Calculated properties

We ran rVV10 on trigonal Ga2CrS4 [P-3m1] (-0.75% biaxial strain in the (0001) plane) (remark: without LO-TO splitting) and found that its highest-frequency Γ mode without LO–TO splitting is 335 cm⁻¹.
When trigonal CrCaLiF6 [P-31c] is calculated with r²SCAN+U (remark: without LO-TO splitting), the highest-frequency Γ mode without LO–TO splitting is 639 cm⁻¹.
We ran PET-OMat-S (machine-learned potential) on hexagonal InMo4GeC2 [P-6m2] (remark: without LO-TO splitting) and found that its highest-frequency Γ mode without LO–TO splitting is 575 cm⁻¹.
When orthorhombic GeAsSe [Pnna] (-1.5% biaxial strain in the (001) plane) is calculated with PET-MAD-S 1.6+D3(BJ) (machine-learned potential) (remark: without LO-TO splitting), the highest-frequency Γ mode without LO–TO splitting is 320 cm⁻¹.
When FeRu3Ga12 [Amm2] is calculated with HSE (remark: without LO-TO splitting), the highest-frequency Γ mode without LO–TO splitting is 329 cm⁻¹.
We ran r²SCAN on monoclinic Al3Hf6CN2 [C2/m] (remark: without LO-TO splitting) and found that its highest-frequency Γ mode without LO–TO splitting is 637 cm⁻¹.
We ran PET-OMat-S (machine-learned potential) on tetragonal Al2Pt2TaGe [I4/mmm] (remark: without LO-TO splitting) and found that its highest-frequency Γ mode without LO–TO splitting is 323 cm⁻¹.
We ran GGA-PBEsol on monoclinic Al2LiS3I [Cm] (remark: without LO-TO splitting) and found that its highest-frequency Γ mode without LO–TO splitting is 461 cm⁻¹.
We ran HSE on cubic BP (remark: without LO-TO splitting) and found that its highest-frequency Γ mode without LO–TO splitting is 842 cm⁻¹. As measured, BP (F-43m) has a highest zone-centre phonon of 794 cm⁻¹ (zinc blende, 300 K, Raman scattering).
We ran r²SCAN on Ba7Ge(BO3)6 [R-3] (remark: without LO-TO splitting) and found that its highest-frequency Γ mode without LO–TO splitting is 1309 cm⁻¹.
When rhombohedral NbIr3Ba4O12 [R-3m] is calculated with r²SCAN (remark: without LO-TO splitting), the highest-frequency Γ mode without LO–TO splitting is 791 cm⁻¹.
We ran HSE on tetragonal TaCsAs2 [I-42d] (remark: without LO-TO splitting) and found that its highest-frequency Γ mode without LO–TO splitting is 325 cm⁻¹.
We ran HSE on hexagonal Al2PbO4 [P6322] (remark: without LO-TO splitting) and found that its highest-frequency Γ mode without LO–TO splitting is 1007 cm⁻¹.
When AuCu2Ag [P4/mmm] is calculated with HSE (remark: without LO-TO splitting), the highest-frequency Γ mode without LO–TO splitting is 191 cm⁻¹.
We ran r²SCAN on tetragonal Al2AuAgLa8 [I4/mmm] (+4.5% shear strain between [100] and [001]) (remark: without LO-TO splitting) and found that its highest-frequency Γ mode without LO–TO splitting is 221 cm⁻¹.
When tetragonal Nb4Ta3 [I4/mmm] (-0.75% biaxial strain in the (110) plane) is calculated with r²SCAN (remark: without LO-TO splitting), the highest-frequency Γ mode without LO–TO splitting is 206 cm⁻¹.